| Compound | Space group | Case | Theory | Remark | Formation energy [eV per atom] | expt. |
|---|---|---|---|---|---|---|
| MnCoB | Ima2 | - | LDA | - | -0.36 | - |
| V$_{2}$MoO$_{6}$ | No. 162 | - | revTPSS | doubtful: it includes the strain energy of another functional's geometry | -2.14 | - |
| Fe$_{2}$Co$_{4}$Pd | No. 160 | - | PBEsol | - | 0.11 | - |
| Cu$_{2}$MnSnTe$_{4}$ | No. 121 | - | r2SCAN+rVV10 | - | -0.24 | - |
| Ge4C | C2/m | - | LDA | - | 0.38 | - |
| GdLuTi$_{4}$Ir$_{4}$ | No. 129 | 2 + 2 superlattice | HSE06 | doubtful: it includes the strain energy of another functional's geometry | -0.92 | - |
| TaFe$_{5}$Al$_{4}$ | No. 123 | - | r2SCAN | - | -0.18 | - |
| ZrWSe$_{4}$ | No. 10 | - | vdW-DF-cx | doubtful: it includes the strain energy of another functional's geometry | -0.77 | - |
| Sn(SH)I | No. 12 | - | r2SCAN+rVV10 | - | -0.37 | - |
| Sc$_{4}$BSe$_{3}$ | No. 65 | - | r2SCAN | - | -1.56 | - |
| K3YPu2O9 | C2 | - | r2SCAN+U | - | -2.71 | - |
| LuNi | No. 62 | - | r2SCANh | - | -0.44 | formation enthalpy = -94.59 kJ/mol, or -0.4902 eV/atom (powder, high-temperature direct synthesis calorimetry) |
| HfSi | No. 216 | - | RPA@r2SCAN | - | 0.59 | HfSi (Pnma): formation enthalpy = -34 kcal/mol, or -0.737 eV/atom (298 K, listed as formation energy) |
| NaLuTe$_{2}$ | No. 166 | - | vdW-DF-C09 | - | -1.30 | - |
| RbEuO$_{2}$ | No. 166 | - | r2SCAN | - | -2.51 | - |
| LaSn$_{2}$Ge | No. 123 | - | r2SCAN | - | -0.49 | - |
| Bi$_{4}$SnTe$_{4}$ | No. 12 | - | PBEsol | - | -0.12 | - |
| Cd$_{4}$Mg$_{3}$S$_{2}$Se$_{5}$ | No. 160 | - | SevenNet-l3i5+D3(BJ) (machine-learned potential) | - | -0.88 | - |
| CaI$_{2}$ | No. 164 | - | HSE06, corrected for spin-orbit coupling | - | -1.79 | formation enthalpy = -127.8 kcal/mol, or -1.847 eV/atom |
| MgAuO$_{2}$ | No. 2 | - | r2SCAN | - | -1.48 | - |
| FeZn$_{3}$Te$_{4}$ | No. 111 | - | PBEsol | - | -0.19 | - |
| Ag$_{12}$In$_{3}$Sn | No. 123 | - | vdW-DF2 | doubtful: it includes the strain energy of another functional's geometry | 0.16 | - |
| Hf$_{3}$TiMo$_{2}$Pt$_{2}$ | No. 107 | - | MACE-MPA-0 (machine-learned potential) | - | -0.64 | - |
| BaMgF$_{4}$ | No. 36 | - | r2SCANh | - | -4.06 | - |
| Ni$_{2}$NbSn | No. 194 | - | r2SCAN | - | -0.24 | - |
| Nb$_{4}$MgC$_{2}$As | No. 187 | - | PET-OMAD-S (machine-learned potential) | - | -0.53 | - |
| AsTeSe$_{2}$ | No. 1 | - | r2SCAN+rVV10 | - | -0.03 | - |
| CoPt9Zn2 | P4/mmm | - | r2SCAN | - | -0.29 | - |
| Cu$_{2}$TlGaS$_{4}$ | No. 82 | - | SCAN | doubtful: it includes the strain energy of another functional's geometry | -0.50 | - |
| Sr$_{2}$MnCrO$_{6}$ | No. 225 | - | r2SCAN+U | - | -2.57 | - |
| Mn$_{2}$Nb$_{3}$VO$_{12}$ | No. 7 | - | r2SCAN+U | - | -2.72 | - |
| K$_{2}$NbBr$_{4}$F$_{2}$ | No. 12 | - | r2SCAN+rVV10 | - | -2.12 | - |